Computed values

Experimentally, InBi (P4/nmm) has a volume of 29.88 Å³/atom (diffraction). Within rVV10, InBi (P4/nmm) is found to have a volume of 31.8 Å³ per atom. Within r2SCAN, FeB-type TiSi (Pnma) is found to have a volume of 14.7 Å³ per atom. Within r2SCAN+D3(BJ)-ATM, Al<sub>2</sub>SrS<sub>4</sub> (No. 97) is found to have a volume of 23.2 Å³ per atom. Within r2SCAN, Sr3Ni4In4 (I-43m) is found to have a volume of 22.5 Å³ per atom. Within r2SCAN, ordered In<sub>0.5</sub>Ga<sub>0.5</sub>N (No. 33) is found to have a volume of 13.3 Å³ per atom. FeBi<sub>2</sub>CaO<sub>6</sub> (No. 146) was studied in r2SCAN+U, where its volume equals 13.9 Å³ per atom. Within PBEsol, Sn<sub>2</sub>Sc<sub>6</sub>C (No. 164) is found to have a volume of 20.0 Å³ per atom. ZnLiNaO<sub>2</sub> (No. 156) (uniaxial strain ∥ [0001]: -1.2%) was studied in vdW-DF, where its volume equals 11.5 Å³ per atom. Zr6Mn2Au (Immm) was studied in r2SCAN, where its volume equals 20.6 Å³ per atom. Within HSE06, Sr2CdGeN (P21/m) (-2% biaxial strain in the (001) plane) is found to have a volume of 24.5 Å³ per atom. La2NiMnO6 (P21/c) was studied in r2SCAN+U, where its volume equals 11.7 Å³ per atom. Within r2SCAN, Sc2IrO6 (P42/mnm) is found to have a volume of 11.7 Å³ per atom. RhFe<sub>3</sub>NbHf (No. 99) was studied in r2SCAN, where its volume equals 14.6 Å³ per atom. ScCd<sub>2</sub>CuTe<sub>4</sub> (No. 39) was studied in PBEsol, where its volume equals 31.8 Å³ per atom. Within r2SCAN, Ag3Al5 (P4mm) is found to have a volume of 16.3 Å³ per atom. Within PBEsol, ZnCu<sub>2</sub>GeS<sub>4</sub> (No. 40) ((001) biaxial strain, ε = -2%) is found to have a volume of 18.0 Å³ per atom.